| Compound | Symmetry | System | experiment | Theory | Remark | Result |
|---|---|---|---|---|---|---|
| Na<sub>3</sub>CeSb<sub>3</sub>Se<sub>8</sub> | R-3m, no. 166 | - | - | r2SCAN+rVV10 | - | volume per atom 27.1 A^3/atom |
| orthorhombic perovskite NaMgF<sub>3</sub> | - | - | formation enthalpy -1702 kJ/mol (powder, 298 K, precipitation calorimetry) | BLYP | - | heat of formation -3.39 eV atom⁻¹ |
| WNi4 | I4/mmm | - | - | MACE-MPA-0 (machine-learned potential) | - | minimum optical phonon frequency ω<sub>min</sub> at the Γ point (imaginary modes negative) 100.0 cm-1 |
| RaTl3 | P63/mmc | - | - | DFT-r2SCAN | - | ħω_p 3.57 eV; r.m.s. Fermi speed 5.52 ×10⁵ m/s; λ × ρ<sub>0</sub> 22.8 ×10⁻¹⁶ Ω m²; minimum plasma frequency 2.69 eV; Drude plasma energy (maximum over directions) 4.87 eV; resistivity × MFP along the best axis 13.7 ×10⁻¹⁶ Ω m² |
| PbSnTe<sub>2</sub> | R3m, no. 160 | - | - | r2SCAN+rVV10 | - | bulk modulus B 29 GPa |
| rubidium potassium plutonium chloride (Rb2KPuCl6) | P21/c, no. 14 | - | - | r2SCAN+rVV10 | - | heat of formation -2.40 eV atom⁻¹ |
| crystalline CrTa in contact with a-HfO<sub>2</sub>, with 7 O/nm² at the interface | - | - | - | DFT-r2SCAN | a learned potential made the glass | Φ<sub>m</sub>,vac (separated metal slab) 4.875 eV; work of adhesion W<sub>ad</sub> for rigid separation 2.836 J m-2 |
| TaNbSe<sub>3</sub> | P2<sub>1</sub>/m, no. 11 | - | - | DFT-r2SCAN | - | bandgap calculated with spin–orbit coupling (SOC) 0.00 eV |
| Tl2CaP4O12 | I-4 | - | - | DFT-r2SCAN | - | V<sub>zz</sub>(P) -8.25 ×10²¹ V/m²; EFG asymmetry parameter η at the P site 0.57 |
| Ag<sub>2</sub>Al<sub>2</sub>S<sub>3</sub>O | Pc, no. 7 | - | - | DFT-PBEsol | - | ⟨ε<sub>∞</sub>⟩ 5.841; directionally averaged long-wavelength refractive index 2.417 |
| RhIn<sub>2</sub> | I4/mcm, no. 140 | - | - | MACE-MPA-0 (machine-learned potential) | - | volume per atom 20.7 A^3/atom |
| FeRu<sub>2</sub>Ir | Pnma, no. 62 | 193Ir Mössbauer spectrum | - | DFT-r2SCAN | - | Ir isomer shift relative to Ir metal 1.00 mm/s |